Computed values

[r2SCAN+rVV10] CaGeBr₄ (C2/m, No. 12): magnitude of the Ge quadrupole coupling constant = 3.83 MHz, Ge NQR frequency ν_NQR (highest line) = 0.628 MHz
[r2SCAN meta-GGA] amorphous Si₀.₄₀₉C₀.₂₉₅N₀.₂₉₅:H (12 at.% H, 2.905 g/cm3) (remark: a learned potential made the glass): low-frequency dielectric constant = 9.796
[r2SCAN meta-GGA] Ho₃PON₄ (I4/mcm, No. 140): single-crystal elastic constant C11 = 330 GPa, single-crystal elastic constant C12 = 109 GPa, single-crystal elastic constant C13 = 127 GPa, single-crystal elastic constant C33 = 385 GPa, single-crystal elastic constant C44 = 154 GPa, single-crystal elastic constant C66 = 126 GPa
[r2SCAN+rVV10] GeSe (R-3m, No. 166), absolute temperature 600 K: wavenumber below which vibrational modes carry 50% of the heat current = 49 1/cm, wavenumber below which vibrational modes carry 90% of the heat current = 104 1/cm
[TASK] Pr2Zr2O5S2 (I4/mmm), at 7.5 GPa (remark: doubtful: so small a gap may close between the k-points): theoretical band gap = 0.03 eV
[r2SCAN meta-GGA] Ti₃W₅Ir₂ (P4/mmm, No. 123), (110) surface: work function φ = 4.65 eV
[r2SCAN meta-GGA] BaBiF6 (R-3m), at 8 GPa: unit cell dimension a = 7.352 Å, lattice parameter c = 7.484 Å, density = 6.546 g cm⁻³, ⟨dNN⟩ = 2.184 Å
[r2SCAN+rVV10] ordered Hg₀.₅Cd₀.₅Te (Cm, No. 8), (30-1) surface, top layer HgCdTe₂, then HgCdTe₂, from the bulk band edges: surface ionisation energy = 5.25 eV
[r2SCAN meta-GGA] Ho₂O₂Se (P-3m1, No. 164): V/N = 16.9 Å³/atom; vs observed: volume = 16.98 Å³/atom (diffraction)
[r2SCAN+SOC] Zr₈VSn₂ (Immm, No. 71): orbital moment μL of V for b-axis magnetisation = -0.032 μB, orbital moment μL of V for spins parallel to the a axis = -0.030 μB
[r2SCAN meta-GGA] Ba₂Sr₆PdPt (Fm-3m, No. 225): Sr–Pt nearest-neighbor distance = 3.04 Å, Sr–Pd nearest-neighbor distance = 3.09 Å, Ba–Sr nearest-neighbor distance = 4.33 Å
[r2SCAN with HSE06 band edges] IrSbTe (P2₁3, No. 198), vacant Te site (remark: further charges may be stable): unpaired-electron count n_unp at a net charge of +2 = 0.00, unpaired-electron count n_unp at a net charge of +1 = 1, unpaired-electron count n_unp at a net charge of 0 = 0.00